## C6H4BrNO (P2_1, #4)
r2SCAN+D3(BJ)-ATM results
volume: 12 A^3/atom
experimental value: volume = 11.84 Å³/atom (100 K, diffraction)

## Ag2CdSSe3Si (Cm, #8)
r2SCAN+rVV10 results
volume: 24 A^3/atom

## C9H8N2O7S (P-1, #2)
r2SCAN+rVV10 results
volume: 9 A^3/atom

## Au2Co3Ta2 (R-3m, #166)
DFT (r2SCAN) results
volume: 15 A^3/atom